CoAgCaF6 (Cc) by r2SCAN+U (remark: has imaginary modes) → softest phonon mode frequency (negative if unstable) -17 cm-1, highest phonon frequency ω_max 511 cm-1, ωLO,max at Γ 501 cm-1
GaYSc2N4 (C2/m) by HSE06 → lowest optical phonon frequency at Γ (imaginary shown as negative) -90.94 cm-1
Cr3TeSe2 (Cmcm), double counting: following, bands: pbesol, kelvin: 600 by PBEsol+DMFT at 600 K, paramagnetic → charge gap of the paramagnetic DMFT solution 0.0 eV, largest long-lived local moment along one axis in paramagnetic DMFT 4.24 μB, largest instantaneous local magnetic moment along one axis from DMFT 4.34 μB
ordered Mg0.25Cd0.75Se0.75Te0.25 (P3m1) by PBEsol → lowest optical phonon frequency at Γ (imaginary shown as negative) 25.38 cm-1
SnIn2Lu (P4/mmm) by r2SCAN → resistivity × MFP, worst axis 11.8 ×10⁻¹⁶ Ω m²
Sc2KAsS2 (P-3m1), (01-12) face by r2SCAN+rVV10 → surface ionisation energy 4.10 eV
YBa (P63/mmc) by WC → N(E) within ~0.2 eV of EF 1.501 states/eV per atom
CrO5P (Pnma) by r2SCAN+U shifted to the HSE06 gap → direct optical absorption onset E_onset at 1 μm⁻¹ 3.54 eV, calculated onset energy in excess of the band gap Eg 0.33 eV, direct optical absorption onset E_onset at 10 μm⁻¹ 3.99 eV, direct optical absorption coefficient α at λ = 589 nm 0.00 per μm, ideal solar conversion efficiency of a 0.5 micron thick PV cell without phonon-assisted absorption 1.2 %
Pt4Si3As (P21), (1 0 0) face, slab: large by the study of adsorption in BEEF-vdW (on RPBE's structures) → σ_BEEF-vdW(ΔE_ads(H)) 0.07 eV, Bayesian error estimate for the CO adsorption energy (BEEF-vdW) 0.15 eV, standard deviation of E_ads(H) − E_ads(CO) over the BEEF-vdW ensemble 0.10 eV
Li6FeCl8 (I4/mmm) by r2SCAN+U → atomic volume 18.0 Å³/atom
BiF3 (Pnma) by r2SCAN → effective mass of holes in the b direction 1.9 m₀, mh* (∥ a) 3.9 m₀, mh* (∥ c) 8.3 m₀
ordered Hg0.5Cd0.5GeO3 (C2/c) by HSE06 → calculated band gap 3.12 eV
Pt2SnO6 (C2/m), (401) surface by r2SCAN → surface energy σ 0.49 J m-2
Al2CuO4 spinel by vdW-DF2 → atomic volume 10.1 Å³/atom; vs expt.: volume = 9.40 Å³/atom (diffraction)
Ga2NiTb (Cmcm) by r2SCAN → elastic constant C11 186 GPa, elastic constant C12 76.9 GPa, elastic constant C13 102 GPa, elastic constant C22 136 GPa, elastic constant C23 45.6 GPa, elastic constant C33 170 GPa
AlPt3Si5 (C2/c) by r2SCAN → R(450 nm) 34 %, R(550 nm) 34 %, R(633 nm) 43 %, R(650 nm) 45 %
Sb(0001) on Pb-terminated PbTiO3(100) by r2SCAN+rVV10 (remark: this method failed a lab check: a work of adhesion's change between two substrates) → work of separation W_sep 0.28 J m-2, adhesion energy Wad (capped at twice the metal's surface energy) 0.28 J m-2, contact angle θ 94 degrees
ordered Pd2In0.5Ga0.5Al2 (C2/m), -3% strain applied along the [001] axis by PBEsol → calculated band gap 0.00 eV
AgCaSb (Pnma) by r2SCAN → effective mass of holes in the b direction 0.080 m₀, mh* (∥ c) 0.24 m₀, mh* (∥ a) 0.63 m₀; vs expt.: hole mass = 0.5 m_e (polycrystal, 323 K, Seebeck and Hall data)
NaBa4CuO10C2 (I-42m) by r2SCAN → formation energy relative to the convex hull 0.0 meV/atom, crystal binding energy relative to isolated atoms 5.45 eV/atom, crystallographic density Dx 5.20 g/cc
orthorhombic ZnSb (Pbca), Vac_Zn, in the growth regime where the defect forms most readily by r2SCAN with HSE06 band edges (remark: further charges may be stable) → formation energy (charge 0, Fermi level at VBM) 0.89 eV, formation energy (charge -1, Fermi level at VBM) 0.90 eV, formation energy (charge -2, Fermi level at VBM) 0.91 eV
BaAsSe2 (C2), p-type carriers by HSE06+SOC → Seebeck coefficient at 600 K and a carrier concentration of 1e+18 cm⁻³ 717 μV K⁻¹, Seebeck coefficient at 600 K and a carrier concentration of 1e+19 cm⁻³ 519 μV K⁻¹, Seebeck coefficient at 600 K and a carrier concentration of 1e+20 cm⁻³ 325 μV K⁻¹, Seebeck coefficient at 600 K and a carrier concentration of 1e+21 cm⁻³ 140 μV K⁻¹
C7H7Cl2NO2S (P-1) by r2SCAN+rVV10 → formation energy relative to the convex hull 290 meV/atom, crystal binding energy relative to isolated atoms 4.59 eV/atom, crystallographic density Dx 1.77 g/cc
Pd2Pt2Sn (C2/m) by r2SCAN → elastic constant C46 -2.4 GPa
PtPd2 (I4/mmm) by r2SCAN → crystallographic density Dx 15 g/cc
SnLiKS2 (C2/m) by PBEsol → modulus of rigidity (Hill average) 6.43 GPa, Hill Young's modulus EH 17.08 GPa, Hill-averaged Poisson ratio 0.328, isotropic aggregate VP 2.924 km s⁻¹, isotropic aggregate VS 1.480 km s⁻¹
Al3BP3As (Pmm2) by PET-OMat-S (machine-learned potential) → lowest optical phonon frequency at Γ (imaginary shown as negative) 90.66 cm-1, κl,avg (300 K) 29.38 W m⁻¹ K⁻¹, isotropic average of the lattice thermal conductivity tensor at room temperature in the absence of isotopic disorder 29.47 W m⁻¹ K⁻¹
C10H11NO2S (P-1) by r2SCAN+rVV10 → size of the S NMR quadrupolar coupling CQ 30.2 MHz, highest NQR transition frequency for S 17.3 MHz
Sr2YBiO6 (P21/c) by r2SCAN → elastic constant C46 3.6 GPa
C7H8ClNO3S (Cc) by r2SCAN+rVV10 → formation energy relative to the convex hull 217 meV/atom, crystal binding energy relative to isolated atoms 4.69 eV/atom, crystallographic density Dx 1.76 g/cc
ZnFe2(AsO4)2(OH)2 (P21/c) by r2SCAN+U → largest sphere-integrated spin magnetic moment 3.96 μB, energy of the lowest competing magnetic order relative to the lowest altermagnetic order -10 meV per magnetic atom
Ga7Ni5Ca (Imm2) by r2SCAN → average partial charge on calcium by Bader partitioning 1.33 e, average partial charge on nickel by Bader partitioning -0.39 e, average partial charge on gallium by Bader partitioning 0.09 e